Simulation summary

When BaRh2B2 (space group I4/mmm, No. 139) is calculated with r2SCAN meta-GGA, the volume V at T = 300 K is 17.67 Å³/atom, the crystal density (300 K) is 6.86 g/cm^3, the static bulk modulus is 91 GPa, the bulk modulus B at 0 K is 89 GPa, the bulk modulus B at 300 K is 87 GPa and the Cp(300 K) is 105.0 J/(mol K). In experiments on BaRh2B2 (I4/mmm), the volume is 17.24 Å³/atom (diffraction). When Ca2Ir4GeAs3 (space group P-4m2) is calculated with r2SCAN meta-GGA, the E_hull is 62 meV atom⁻¹, the E_coh per atom is 5.18 eV atom⁻¹, the DOS at EF is 0.31 per eV per atom, the Sommerfeld constant without mass enhancement is 7.2 mJ/(mol K²), the density is 10.65 g/cm^3 and the DFT+SOC formation energy is -0.655 eV atom⁻¹. When Sm2Re3Si5 (space group P4/mnc, No. 128) is calculated with r2SCAN meta-GGA (remark: 4f levels left out), the E_hull is 0.0 meV atom⁻¹, the DOS at EF is 0.36 per eV per atom, the Sommerfeld constant without mass enhancement is 8.4 mJ/(mol K²), the density is 9.80 g/cm^3 and the DFT+SOC formation energy is -0.608 eV atom⁻¹. When FeNiRh4 (space group Pmmm, No. 47) is calculated with r2SCAN meta-GGA, the E_hull is 88 meV atom⁻¹, the E_coh per atom is 5.18 eV atom⁻¹, the DOS at EF is 1.18 per eV per atom, the Sommerfeld constant without mass enhancement is 16.62 mJ/(mol K²) and the density is 11.13 g/cm^3.